Simulation summary

r2SCAN + spin-orbit coupling run on BaCuScS3 (space group Cmcm, No. 63) (remark: The undoped crystal's own electrons and holes change the coefficient by 10 μV/K or more up to 10¹⁸ per cm³ at 900 K, and the second set's often at heavier doping and lower temperature too. Those values hang on the gap, and on giving electrons and holes the same relaxation time. r2SCAN usually makes a gap too narrow. HSE06 gives these bands a gap of 1.76 eV) finished: intrinsic Seebeck coefficient at 600 K with DOS scattering = -386 uV/K, intrinsic Seebeck coefficient at 900 K with DOS scattering = -364 uV/K
r²SCAN run on ScZr2In (space group I4/mmm, No. 139) finished: antiferromagnetic transition temperature = 159 K, magnetic transition temperature from mean-field theory (MFT) = 186 K, Curie–Weiss θ = -0.75 K, width of the magnon spectrum = 141 meV, maximum magnon velocity = 45 km s⁻¹
WC run on Sr2SnO4 (space group Cmce), -3% biaxial strain in the (100) plane finished: calculated smallest direct gap = 3.421 eV [measured: unstrained Sr2SnO4 (Cmce): optical gap 4.6 eV (roughly, at an unstated temperature, by optical absorption)]
a hybrid's calculation of manganese's light (HSE06 ΔSCF on r2SCAN+U's structure, scaled to measurement) run on CaIn2F8 (space group C2/m, No. 12) finished: Mn²⁺ emission energy = 2.3 eV
HSE06 run on zircon-type ZrSiO4, F-vacancy pair (FO–VSi) (remark: F_O–v_Si can rearrange into a lower defect; v_Si can rearrange into a lower defect) finished: pair binding energy (Fermi energy at mid-gap, energy released on pairing) = 3.27 eV
PET-OMat-S (machine-learned potential) run on ZrMn2Pd9 (space group P4/mmm, No. 123), uniaxially strained by -1.2% along [100] finished: volume per atom = 15 Å^3/atom
r²SCAN run on MgHfTa (space group Cmme, No. 67) finished: number of interstitial electrons per formula unit = 0.07
r2SCAN with HSE06 band edges run on Ag2SiSe3 (space group P21/c, No. 14), interstitial Si (Si_i) (remark: further charges may be stable) finished: (0/2+) level relative to the valence band maximum = 0.58 eV, (0/2+) level's depth below the conduction band minimum = 1.10 eV, acceptor ionization energy (1-/0) = 1.46 eV, (1-/0) level's depth below the conduction band minimum = 0.22 eV
r²SCAN run on Th3Ni3Sn4 (space group I-43d, No. 220) finished: elastic constant C11 = 150 GPa, elastic constant C12 = 76.9 GPa, elastic constant C44 = 33.5 GPa
r²SCAN run on Ta2NbZn (space group P4/mmm) finished: average Bader volume of Ta = 17.8 Å³, average Bader volume of Nb = 16.5 Å³, average Bader volume of Zn = 15.8 Å³
HSE06 run on TiNb4 (space group R-3m, No. 166) (remark: doubtful: it includes the strain energy of another functional's geometry) finished: E_f = 0.0 eV per atom
r2SCAN+rVV10 run on YSb(100) on top of ZnO(10-10) finished: shortest distance across the interface = 2.22 Å, dipole potential step across the interface = -0.46 eV